Simulation summary

We ran DFT (r2SCAN) on RbCu<sub>4</sub>P<sub>2</sub> (space group R-3m) and found that its ε<sub>1</sub> at 633 nm is 9.2 and its imaginary permittivity ε″ at 633 nm is 6.7.
When Mn<sub>5</sub>SiC (space group Cmcm) is calculated with DFT (r2SCAN), the max. atomic moment is 3.68 μ_B, the spontaneous magnetization is 0.80 T, the modulus of the electron spin polarization P(E<sub>F</sub>) is 24 % and the energy by which FM order is favored over the best competing order is -121 meV per magnetic atom. As measured, Mn5SiC (Cmc21) has an ordered moment of 2.42 μB (for Mn, the largest of six sites, at 4 K, by neutron diffraction, on a powder) and a net moment of 0.3 μB/atom (at 3 K, by magnetisation measurements, on a powder).
When a (001)-oriented Sr<sub>2</sub>Cu<sub>3</sub>O<sub>5</sub> surface (space group Immm) (Cu-terminated, with O beneath, from the bulk band edges) is calculated with hybrid DFT (HSE06), the surface EA is 3.41 eV.
We ran DFT (r2SCAN) on Sn substituting for Zn (site 2 of 2) in CdHg2Zn2Te5 (space group P1) (1 in 6) and found that its substitutional energy is 1.18 eV.
When UCoAl (space group P-62m) is calculated with DFT (r2SCAN), the net spin moment is 0.55 μB/atom.
We ran DFT (r2SCAN) on a (120)-oriented Hf<sub>2</sub>N surface (space group Pnnm) and found that its surface energy σ is 2.05 J/m2.
When CdInPSe (space group R3m) is calculated with r²SCAN+rVV10, the electric field gradient V<sub>zz</sub> at P is -2.19 ×10²¹ V/m², the asymmetry parameter of the electric field gradient at P is 0.00, the electric field gradient V<sub>zz</sub> at Se is 8.43 ×10²¹ V/m² and the asymmetry parameter of the electric field gradient at Se is 0.00.
When Pb<sub>2</sub>TeI<sub>2</sub> (space group P-3m1) is calculated with r²SCAN with spin–orbit coupling, the spin-orbit-induced spin splitting in the valence band is 0.00 meV, the coefficient α of the SOC-induced valence-band spin splitting is 0.00 eV Å, the spin splitting of the conduction band is 0.00 meV and the coefficient α of the linear-in-k spin splitting in the conduction band is 0.00 eV Å.
We ran DFT (r2SCAN) on a (10-1)-oriented Ca<sub>2</sub>InRhO<sub>6</sub> surface (space group P2<sub>1</sub>/c) (O-terminated, with O, O and Ca<sub>2</sub>InRh beneath) and found that its sphere-integrated magnetic moment of the topmost rhodium atoms is 0.79 μ_B.
When Mg<sub>14</sub>GaSb (space group Amm2) is calculated with DFT (r2SCAN), the E<sub>form</sub> is -0.03 eV/atom.
When Sc<sub>2</sub>PS (space group R-3m) is calculated with DFT (r2SCAN), the electric field gradient V<sub>zz</sub> at S is -0.34 ×10²¹ V/m², the asymmetry parameter of the electric field gradient at S is 0.00, the S quadrupolar coupling constant C<sub>Q</sub> (absolute value) is 0.577 MHz and the highest nuclear quadrupole resonance frequency of sulfur is 0.289 MHz.
When ordered AgSn<sub>0.5</sub>Si<sub>0.5</sub>Te<sub>2</sub> (space group Ama2) is calculated with hybrid DFT (HSE06) (remark: doubtful: it includes the strain energy of another functional's geometry), the E<sub>form</sub> is -0.06 eV/atom.